Computed values

| crystal | space group | case | theory | remark | result | measured |
|---|---|---|---|---|---|---|
| Mg2RhTe | Cmcm | - | r2SCAN | - | ε2^inter(3 eV) 8.4; ε2^inter(5 eV) 8.8 | - |
| Ba3HfV2O9 (barium hafnium vanadium oxide) | C2, no. 5 | - | r2SCAN+U | - | energy above the ground-state hull 50 meV per atom; crystal density 7.02 g cm⁻³; formation energy with SOC -3.167 eV/atom | - |
| Nb3Ag2 intermetallic | I4/mmm, no. 139 | - | r2SCAN | - | CIELAB lightness 81; a* (CIELAB colour) 1; CIELAB b* 0.00; C*ab 1 | - |
| wolframite InTaO4 | - | -0.5% biaxial strain in the (001) plane | HSE12s | - | atomic volume 11.8 Å3/atom | unstrained InTaO4 (P2/c): volume 11.98 Å³/atom (diffraction) |
| Li2PaPuSe4 | P2/m | - | r2SCAN | - | ΔHf -1.64 eV/atom | - |
| cubic Pd3Sn (111)/trigonal SrMg2Bi2 (0001) interface | - | - | r2SCAN+rVV10 | - | minimum interfacial distance 2.63 Å; interfacial dipole energy 1.36 eV | - |
| CaScPd | P4/nmm | - | r2SCAN | - | width of the hyperbolic region 0.00 eV; absorptive part ε2 of the interband dielectric function averaged from 800 to 2500 nm 25 | - |
| Cu6AlSi (copper aluminum silicide) | P4/mmm, no. 123 | - | r2SCAN | - | DOS(EF) 0.27 per eV per atom | - |
| As4S5 | P21/m, no. 11 | at 1 GPa | PBE0-1/3 | - | theoretical Eg (direct) 3.904 eV | - |
| MnPO4 | C2/c, no. 15 | - | r2SCAN+U | - | Mn magnetic moment 3.32 μ_B | - |
| Li3CrNp2Se6 | C2/m | - | r2SCAN | - | electron density-of-states effective mass 1.6 m0; CB effective density of states at 300 K 5.1e+19 per cm³; energy separation to the next conduction band of the same spin 0.12 eV; energy separation to the opposite-spin conduction band minimum 0.91 eV; mh 1.4 m0; hole DOS effective mass 1.1 m0 | - |
| LaMg2H7 (lanthanum magnesium hydride) | P41212, no. 92 | - | r2SCAN | - | bulk elastic modulus 67 GPa | - |
| Fe3Sn intermetallic | P63/mmc, no. 194 | - | OFR2 | - | magnetic moment per atom 1.76 μ_B/atom | net moment 1.7 μB/atom (at 2 K, by SQUID magnetometry, on a single crystal) |
| MgHfN2 (magnesium hafnium nitride) | I41/amd, no. 141 | +3.6% uniaxial strain along [100] | r2SCAN | - | strain-induced change in total energy 14.89 meV per atom; tension-positive uniaxial stress 11.51 GPa | - |
| GePb8C3 | P3m1, no. 156 | - | rev-vdW-DF2 | - | density of electronic states g(E) within roughly 0.4 eV on either side of the Fermi level 0.437 states/eV per atom | - |
| SrFe2In9 intermetallic | P6/mmm, no. 191 | - | r2SCAN | - | theoretical electronic band gap 0.00 eV | - |
| Ca2ScAlS5 (calcium scandium aluminum sulfide) | Cmc21, no. 36 | - | r2SCAN | - | K/G 1.70; longitudinal sound velocity vL 5.77 km s⁻¹; transverse wave speed cT 3.31 km s⁻¹; average acoustic velocity 3.68 km s⁻¹; Debye temperature 396 K; theoretical minimum κL 0.90 W m-1 K-1 | - |
| LaZn2InAl intermetallic | I-4m2, no. 119 | - | r2SCAN | metallic, and in good metals electrons carry most of the heat | K/G 1.51; longitudinal sound velocity vL 4.68 km s⁻¹; transverse wave speed cT 2.78 km s⁻¹; average acoustic velocity 3.07 km s⁻¹; Debye temperature 331 K; theoretical minimum κL 0.74 W m-1 K-1 | - |
| LaAu2Ge2 (lanthanum gold germanide) | I4/mmm, no. 139 | - | HSE06 | - | lowest Γ-point phonon frequency excluding acoustic modes (imaginary reported as negative) 30.42 1/cm | - |
| GeOF2 | C2/m | - | HSE06 | - | theoretical direct band gap 6.26 eV; bandgap calculated with spin–orbit coupling (SOC) 6.13 eV | - |
| Rb2Cu(CO3)2 | Fdd2, no. 43 | - | r2SCAN+U | - | largest local spin moment inside an integration sphere 0.69 μ_B; mean spin-splitting energy over the uppermost 1 eV of the occupied bands 0.018 eV; splitting between spin-up and spin-down bands averaged over the bottom 1 eV of empty states 0.001 eV; energy of the lowest competing magnetic order relative to the lowest altermagnetic order 0.0 meV per magnetic atom | - |
| A15 Nb3Bi | - | - | r2SCAN | - | bulk elastic modulus 168 GPa | - |
| AlTi3N4 (aluminum titanium nitride) | Pm-3m, no. 221 | dilute Bi solute | r2SCAN | it replaces Al; with a chemical potential of -2.23 eV for the replaced atom | impurity solution energy relative to its pure element 3.17 eV | - |
| KBaBP2O8 | Cc | - | r2SCAN | - | magnitude of e²qQ/h at the Ba site 61.5 MHz; highest pure quadrupole resonance frequency of barium 34.6 MHz; EFG Vzz (B) -0.092 ×10²¹ V/m²; electric field gradient asymmetry η at the boron nucleus 0.95; magnitude of e²qQ/h at the B site 0.090 MHz; highest pure quadrupole resonance frequency of boron 0.051 MHz | - |